Calculated properties

With r²SCAN0, we obtain for Al2 Cs4 O6 (C2/m) a calculated smallest direct gap of 3.91 eV, a calculated density of 4.41 g/cm^3 and an E$_{hull}$ (compound itself excluded from the hull) of 59 meV per atom. With HSE06, we obtain for Cd1 Cs1 Gd1 Se3 (Cmcm) a calculated smallest direct gap of 3.11 eV. As measured, Cd1 Cs1 Gd1 Se3 (Cmcm) has a band gap of 2.6 eV (single crystal, (010) face). Calculations on Ca1 O6 Sb1 Ta1 (P$\bar{3}$1c) with HSE06 yield a calculated smallest direct gap of 4.95 eV, a calculated electronic band gap E$_g$ with SOC included of 4.88 eV and a calculated minimum vertical band gap in the presence of SOC of 4.92 eV. Calculations on C16H12F3NO4 (P-1) with r²SCAN+rVV10 yield a calculated smallest direct gap of 2.24 eV. Calculations on Ba2ScAsO6 (Fm-3m) with HSE06 yield a calculated smallest direct gap of 4.69 eV and a calculated electronic band gap E$_g$ with SOC included of 4.63 eV. Calculations on phenacite-type Ge$_3$N$_4$ with PBEsol yield a calculated smallest direct gap of 2.11 eV. With HSE06, we obtain for BeGeN2 (Pna21) a calculated smallest direct gap of 4.97 eV. Experimentally, BeGeN2 (Pmc21) has a band gap of 4.9 eV (powder, diffuse reflectance). Calculations on Cd1 O7 P2 Yb1 (P$\bar{1}$) with HSE06 yield a calculated smallest direct gap of 1.06 eV. Calculations on F7 Ga1 Mn1 Na2 (P3$_1$21) with HSE06 yield a calculated smallest direct gap of 4.65 eV. Calculations on chalcopyrite AgGaSe$_2$ with HSE06 yield a calculated smallest direct gap of 1.40 eV and a calculated electronic band gap E$_g$ with SOC included of 1.35 eV. Experiment gives it a band gap of 1.83 eV and a band gap of 1.7 eV (optical absorption edge). With HSE06, we obtain for MgSnP (C2/m) a calculated smallest direct gap of 0.29 eV, a calculated electronic band gap E$_g$ with SOC included of 0.12 eV and a calculated minimum vertical band gap in the presence of SOC of 0.12 eV. Calculations on SrIrO4 (Pbcm) with HSE06 yield a calculated smallest direct gap of 1.20 eV. With HSE06, we obtain for K2 O4 Sr1 Ti1 (Pmn2$_1$) a calculated smallest direct gap of 4.89 eV and a calculated electronic band gap E$_g$ with SOC included of 4.89 eV. With HSE06, we obtain for CaYMnZrO6 (Cc) a calculated smallest direct gap of 2.52 eV. Calculations on NbOI3 (C2) with r²SCAN+rVV10 yield a calculated smallest direct gap of 1.03 eV. With HSE06, we obtain for KZn2(HPO4)(PO4) (P-1) a calculated smallest direct gap of 6.09 eV and a calculated electronic band gap E$_g$ with SOC included of 6.02 eV.